Formula; Symmetry; System; Theory; Remark; Result; experimental value
Hf15 O31 Sr1; P1; -; DFT (r2SCAN); -; calculated band gap Eg 3.7 eV; -
Ga in place of Ge or Si at the interface of NiSi0.5Ge0.5(10-1) on Si0.5Ge0.5(111); -; 1.88×10¹⁴ per cm²; DFT (r2SCAN); "an idealized interface; this method failed its lab check"; "n-type Schottky barrier ΦBn 0.47 eV; hole barrier height 0.13 eV"; -
Sn5C; I-4m2; -; OFR2; -; V/N 28 A^3/atom; -
Cs3 Sc3 Te8 Zr1; R-3m; -; r2SCAN+rVV10; -; calculated band gap Eg 0.7 eV; -
hexagonal GaN; -; In_Ga–Ga_i pair; hybrid DFT (HSE06); -; "trap level Et − Ev (+3/+1) 2.01 eV; trap depth Ec − Et (+3/+1) 1.19 eV"; -
Ca1 Pd2 Sb1; R-3m; -; DFT (r2SCAN); -; E_f -0.8 eV atom⁻¹; -
Pu3 Rb3 S8 V1; R-3m; -; r2SCAN+rVV10; -; "site-projected magnetic moment of Pu 4.51 μ_B; site-projected magnetic moment of V 1.83 μ_B"; -
B2 Ba1 Se4; Cc; point defect H_i; DD-RSH-CAM; -; "trap level Et − Ev (+1/−1) 1.42 eV; trap depth Ec − Et (+1/−1) 2.02 eV"; -
kesterite Cu2ZnSnSe4; I-4; [001] axis strained uniaxially by -1%; DFT (r2SCAN); without LO-TO splitting; maximum zone-center phonon frequency (no LO-TO splitting) 226 1/cm; unstrained Cu2ZnSnSe4 (I-4): highest zone-centre phonon 236 cm⁻¹ (powder, Raman)
Br5 Nd1 Y1; P2_1/m; -; r2SCAN+rVV10; 4f levels left out; "E_above_hull 0.0 meV atom⁻¹; density ρ 5.07 g/cc; total moment (4f moments not included) 0.00 μB per formula unit"; -
Ba2 O4 V1; Pnma; -; r2SCAN+U; -; "EFG Vzz (V) -5.07 ×10²¹ V/m²; ηQ(V) 0.06; magnitude of e²qQ/h at the V site 6.37 MHz; max. NQR freq. (V) 1.36 MHz"; -
ordered AgGaSe0.5S1.5; C2; point defect F_Se; r2SCAN with HSE06 band edges; -; "trap level Et − Ev (+1/−1) 1.56 eV; trap depth Ec − Et (+1/−1) 0.47 eV"; -
Ag2AlSbS4; P1; -; DFT (r2SCAN); -; "pressure coefficient of the band gap dE_g/dP -86.2 meV/GPa; calculated volume deformation potential of the band gap aV 3.42 eV; bulk modulus (K) 39.7 GPa"; -
Cr3 Fe1 Ti2; R-3m; -; DFT (r2SCAN); -; "L* value 83; CIELAB red-green coordinate a* 1; CIE b* 3; colour coordinate C* (CIELAB) 3"; -
AgCuHgSiS4; I-4; -; DFT-PBEsol; -; calculated lowest direct band-gap energy E_dir 0.390 eV; -
C3H7NO2; P-1; -; DFT (r2SCAN); doubtful: it includes the strain energy of another functional's geometry; E_f -0.5 eV atom⁻¹; formation enthalpy -517.1 kJ/mol
MgO; Fm-3m; Ga on Mg's site next to N on O's site; PBE0; Ga_Mg–N_O(+4) may not be converged; binding energy (positive if bound) for (Ga_Mg–N_O)•••• from Ga_Mg• + N_O••• -0.75 eV; -
LuMn2O5; Pbam; -; r2SCAN+U; -; "electron effective mass me* along the c direction 1.5 m₀; electron mass parallel to the b-axis 16 m₀; electron effective mass along the a axis 27 m₀"; -
Al6 As1 Sb5; C2; -; HSE12; -; calculated band gap Eg 1.9 eV; -
C3H9F6N3O2V2; P2221; neutral H vacancy, site 4e at 0.31 0.12 0.34, H-rich; r2SCAN+U+rVV10; -; formation enthalpy 2.5 eV; -
Au1 O3 Y1; P2_1/m; -; DFT (r2SCAN); -; "EFG Vzz (Y) 12.7 ×10²¹ V/m²; ηQ(Y) 0.69"; -
H3 N1 O4; Pna2_1; -; r2SCAN+rVV10; without LO-TO splitting; maximum zone-center phonon frequency (no LO-TO splitting) 2963 1/cm; -
BeTe; F-43m; Be vacancy, in the growth that favours it most; r2SCAN with HSE06 band edges; further charges may be stable; ΔHf (EF = E_VBM + Eg/2) 0.53 eV; -
non-crystalline scandium aluminum hafnium strontium oxynitride (Al/(Sc+Al+Hf+Sr) = 0.25, Hf/(Sc+Al+Hf+Sr) = 0.25, Sr/(Sc+Al+Hf+Sr) = 0.22, N/(N+O) = 0.25); -; -; DFT (r2SCAN); a learned potential made the glass; ε(0) 16.494; -